First-principles data

SrAgAl6 (P4/mmm), (100) surface, ending in 4 Al over SrAgAl2 by r2SCAN → electron work function 4.56 eV
TaSe2 (R-3m, #166), freestanding sheet, thickness of 2 layers by rVV10 → electron work function 4.83 eV; vs observed: TaSe2 (P63/mmc): work function = 5.5 eV (film, 4 layers, in-situ ultraviolet photoemission)
rock-salt HgTe (Fm-3m, #225), (100)-oriented surface, HgTe termination above HgTe by r2SCAN+rVV10 → electron work function 5.02 eV; vs observed: HgTe (F-43m): work function = 5.9 eV
PtSe (R-3m), (0001) surface, ending in Se over Pt by r2SCAN+rVV10 → electron work function 5.20 eV
Zr8C2N3 (C2/m, #12), (110)-oriented surface by r2SCAN → electron work function 2.89 eV
La4AgIn (P4/mmm, #123), (110)-oriented surface, d_slab = 11.1 Å by HSEsol → electron work function 3.08 eV
RbCuFCl2 (I4/mcm, #140), (100)-oriented surface, d_slab = 14.6 Å by PBEsol → electron work function 6.25 eV
Sc10Ge6C (P-31m, #162), (0001)-oriented surface, 2 Sc termination above 3 Ge by r2SCAN → electron work function 2.28 eV
TiV2 (I4/mmm, #139), (110)-oriented surface, d_slab = 10.7 Å by r2SCAN+D3(BJ)-ATM → electron work function 4.69 eV
Y3Ni2Si3 (Cmcm, #63), (010)-oriented surface, non-spin-polarized by r2SCAN → electron work function 2.82 eV
Sc2NbB6 (P6/mmm, #191), (10-10)-oriented surface by r2SCAN → electron work function 3.81 eV
Zr4GeP (P4/mcc, #124), (001)-oriented surface, a half layer of GeP termination above 4 Zr by r2SCAN → electron work function 4.20 eV
MgZr5Ru6 (P-3m1, #164), (12-34)-oriented surface by r2SCAN → electron work function 3.55 eV
ThCr2Si2-type SrCo2Si2 (I4/mmm), (105) surface, no spin by r2SCAN → electron work function 2.93 eV
ZrPt (Pm-3m), (111) surface, ending in Pt over Zr by r2SCAN → electron work function 3.99 eV
Zr3O (R-3c, #167), (0001)-oriented surface, a half layer of O termination above 3 Zr by r2SCAN → electron work function 4.12 eV
Hf2Mo3Ge4 (P21/c, #14), (100)-oriented surface, d_slab = 12.8 Å by PBEsol → electron work function 4.57 eV
La3Pd4 (R-3), (02-21) surface by r2SCAN → electron work function 2.69 eV
RuRhCo (I4mm, #107), (100)-oriented surface, d_slab = 9.2 Å by BEEF-vdW → electron work function 4.76 eV
CoGeS (P21/c), (100) surface, ending in S over Co by r2SCAN → electron work function 5.08 eV
CoSe2 (Fd-3m, #227), (001)-oriented surface, d_slab = 7.2 Å by LDA → electron work function 5.11 eV
AgS2 (Pa-3, #205), (001)-oriented surface, d_slab = 6.1 Å by LDA → electron work function 5.45 eV
Y8Si3AsTe4 (R-3m, #166), (10-11)-oriented surface, 2 Y termination above SiAsTe2 by r2SCAN+rVV10 → electron work function 2.06 eV
RuIr2Co2, (0001) slab, ~10 Å thick, indexed on the ordered crystal's axes, outermost Ir replaced by Cu by optB86b-vdW → electron work function 4.69 eV